| Formula | Space group | Case | Method | Volume [Å³/atom] | observed |
|---|---|---|---|---|---|
| YInTeSe | R3m | - | r2SCAN meta-GGA | 31 | - |
| NbMo15 | Pm-3m | - | DFT (PBEsol) | 15 | - |
| CrB2 | Cmmm | spins up-down-up-down | DFT (PBEsol) | 7 | CrB2 (P6/mmm): volume 7.82 Å³/atom (diffraction) |
| TaCu$_{6}$Al$_{5}$ | Cmmm | - | r2SCAN meta-GGA | 13 | - |
| BaAg$_{2}$GaAl | Imm2 | - | r2SCAN meta-GGA | 24 | - |
| CsCu | Pm-3m | - | SCAN | 39 | - |
| Ti$_{4}$Nb$_{2}$Ge$_{3}$N$_{3}$ | C2/c | - | r2SCAN meta-GGA | 13 | - |
| Co6Pd5Ni | Immm | - | r2SCAN meta-GGA | 13 | - |
| Ti3MoCo2 | P4/mmm | - | r2SCAN meta-GGA | 14 | - |
| Y$_{5}$TeS$_{5}$ | C2/m | - | r2SCAN meta-GGA | 25 | - |
| La$_{2}$Rh$_{3}$IrAs$_{4}$ | P$\bar{4}$m2 | - | r2SCAN meta-GGA | 19 | - |
| ZrAsS | Immm | - | r²SCAN+rVV10 | 19 | - |
| Pd3(AsO4)2 | P-1 | - | r2SCAN meta-GGA | 14 | - |
| TaPt3 | Pm-3m | -1% biaxial strain in the (110) plane | WC | 15 | unstrained TaPt3 (Pmmn): volume 15.39 Å³/atom (diffraction) |
| Li$_{2}$GaBS$_{4}$ | Pc | - | HSE06 hybrid DFT | 17 | - |
| MoNi$_{4}$Pd$_{3}$ | I4/mmm | - | r2SCAN meta-GGA | 13 | - |
| Li2CoI4 | I-42m | - | r²SCAN+U+rVV10 | 34 | - |
| ordered W$_{0.5}$Mo$_{0.5}$Co | Cmmm | - | MACE-MPA-0 (machine-learned potential) | 13 | - |
| hexagonal cadmium selenide | - | ε$_{biax}$ = +1% in the (10$\bar{1}$0) plane | r2SCAN meta-GGA | 29 | unstrained CdSe (P63mc): volume 28.05 Å³/atom (diffraction) |
| β-lead dioxide | P4$_{2}$/mnm | - | r2SCAN meta-GGA | 14 | volume 13.88 Å³/atom (diffraction) |
| Heusler Ru2HfSn | Fm-3m | - | PET-OMATPES (a learned potential that was trained on r²SCAN), at its own relaxed structure and not DFT's | 16 | - |
| Zn$_{2}$VO$_{3}$(PO$_{4}$) | Cm | - | r2SCAN meta-GGA | 11 | - |
| cesium sodium scandium chloride double perovskite | Fm$\bar{3}$m | - | mBEEF | 30 | - |
| CaPbBi$_{2}$O$_{6}$ | R3 | - | r2SCAN meta-GGA | 16 | - |